DFT results

RbSnCl3 (P21/c) was studied in r2SCAN+rVV10, where its E_form equals -1.7 eV atom⁻¹.

ordered InTe0.5Se0.5 (R3m) was studied in DFT-HSE06, where its computed band gap Eg equals 0.9 eV.

Within DFT-r2SCAN, Ba2ZnGe2S7 (P-421m) is found to have an E_form of -1.3 eV atom⁻¹.

When ScRu (Pm-3m) is measured, the formation enthalpy is -0.4612 eV/atom (powder, direct synthesis calorimetry). CsCl-type ScRu was studied in DFT-r2SCAN, where its E_form equals -0.6 eV atom⁻¹.